| formula | space group | case | functional | remark | result | expt. |
|---|---|---|---|---|---|---|
| Sr2Y2Cu2O7 | Ima2 | - | r2SCAN+U | - | V/N 13.6 Å³/atom | - |
| orthorhombic TiMoP$_{2}$ | Imm2 | - | DFT (r2SCAN) | - | average QTAIM atomic volume of Ti 9.5 Å3; average QTAIM atomic volume of Mo 14.7 Å3; average QTAIM atomic volume of P 17.3 Å3 | - |
| Hg2ZnTe3 | Cc | Te on Zn's site | r2SCAN+rVV10 with HSE06 band edges | - | zero-phonon line for hole capture in charge state 0 0.36 eV; d$_{FC}$ (hole capture, initial charge state 0) 0.19 eV; mean phonon energy ħω for hole capture at q = 0 10 meV; HR factor S, lower limit (h⁺ capture, charge state 0) 18.9; classical NMP hole-capture barrier (initial charge state 0) 0.04 eV | - |
| hcp Al | P63/mmc | - | DFT (r2SCAN) | - | EFG tensor eigenvalue V$_{zz}$ for Al 0.11 ×10²¹ V/m²; quadrupole asymmetry parameter for aluminum 0.00; size of the Al NMR quadrupolar coupling C$_{Q}$ 0.384 MHz; Al NQR frequency ν$_{NQR}$ (highest line) 0.115 MHz | - |
| Ba5Se4S | Immm | interstitial Se, in the growth that favours it most | r2SCAN+rVV10 with HSE06 band edges | further charges may be stable | formation energy at the VBM for charge state +2 0.40 eV | - |
| B1 potassium bromide | - | - | HSE06+BSE | - | exciton binding energy (lowest direct state) 1.038 eV; optical gap (lowest bright exciton) 4.573 eV; index of refraction n at a wavelength of 589 nm accounting for electron-hole attraction 1.778 | exciton binding energy = 700 meV (Frenkel exciton), refractive index = 1.56 (at 587.6 nm, 295 K) |
| trigonal Rb$_{2}$LiIrBr$_{6}$ | P$\bar{3}$m1 | - | r2SCAN+SOC | - | V/N 30.6 Å³/atom | - |
| Mg3ZnIn2 | P4/mmm | - | DFT (r2SCAN) | - | N(E$_{F}$) 0.36 per eV per atom | - |
| tetragonal CuBe$_{2}$BSe$_{4}$ | I$\bar{4}$2m | - | DFT (r2SCAN) | - | formation enthalpy -0.56 eV atom⁻¹ | - |
| BaSrMg | Imma | - | DFT (PBEsol) | - | longitudinal acoustic velocity (polycrystalline average) 2.677 km/s; S-wave velocity of the polycrystalline material 1.444 km/s; θ$_{D}$ from elastic constants 135.7 K | - |
| tetragonal MgZnSe$_{2}$ | P$\bar{4}$m2 | V$_\text{Zn}$ | r2SCAN+rVV10 with HSE06 band edges | - | (-1/-2) thermodynamic transition level above the valence band edge 1.48 eV; (-1/-2) thermodynamic transition level below the conduction band edge 1.46 eV | - |
| monoclinic Sr$_{3}$Bi$_{4}$O$_{9}$ | P2$_{1}$/m | - | r2SCAN+rVV10 | with most of the surface rearranged | percentage of total facet area from the dominant form in the equilibrium morphology 39 %; particle flatness (Wulff model) 1.31; sphericity of the Wulff shape 0.84 | - |